NbW (Fd-3m) by r²SCAN => bulk modulus 245 GPa
Ca2PdCu (Fm-3m) by PBEsol => bulk modulus 53 GPa
Tm2Ge2O7 (P41212) by r²SCAN => bulk modulus 159 GPa
SnHgCs2Te4 (I-42m) by LDA => bulk modulus 21 GPa
Al2CuY2 (C2/m) by r²SCAN => bulk modulus 75 GPa
InScMnBr6 (P312) by r²SCAN+U+rVV10 => bulk modulus 20 GPa
PtPd3Ge4 (Pm) by r²SCAN => bulk modulus 141 GPa
alpha-cristobalite germanium dioxide by r²SCAN => bulk modulus 20 GPa; vs lab value: GeO2 (P42/mnm): bulk modulus = 247 GPa (powder, diamond-anvil X-ray diffraction)
NiPdSn2 (P-3m1) by r²SCAN => bulk modulus 122 GPa
ordered Hf0.2Ti0.8Mn (P4/mmm) by r²SCAN => bulk modulus 77 GPa
Pb7Se4Te3 (R3m) by MACE-MPA-0 (machine-learned potential) => bulk modulus 41 GPa
SnScS3 (R-3) by r²SCAN+rVV10 => bulk modulus 47 GPa
Hf3GeC2 (P6_3/mmc) by r²SCAN => bulk modulus 185 GPa
tantalum diselenide (R-3m) by r²SCAN+rVV10 => bulk modulus 42 GPa; vs lab value: TaSe2 (phase not stated): bulk modulus = 44 GPa
BaSrCaF6 (Imm2) by SevenNet-0 (machine-learned potential) => bulk modulus 61 GPa
AgNTe2 (Cmmm) by r²SCAN+rVV10 => bulk modulus 13 GPa
CuPt5Co2 (I4/mmm) by r²SCAN => bulk modulus 234 GPa
ZnIn2P4S12 (P2/c) by r²SCAN+rVV10 => bulk modulus 30 GPa
YBiSn2O7 (Imma) by r²SCAN => bulk modulus 181 GPa
Al11PdLa (C2/m) by r²SCAN => bulk modulus 90 GPa
La2MoN3 (Immm) by r²SCAN => bulk modulus 154 GPa
Mn2Zn (I4/mmm) by r²SCAN => bulk modulus 82 GPa
KReO4 (I41/a) by r²SCAN+rVV10 => bulk modulus 30 GPa; vs lab value: bulk modulus = 18 GPa
Ba2YReO6 (Fm-3m) by r²SCAN => bulk modulus 154 GPa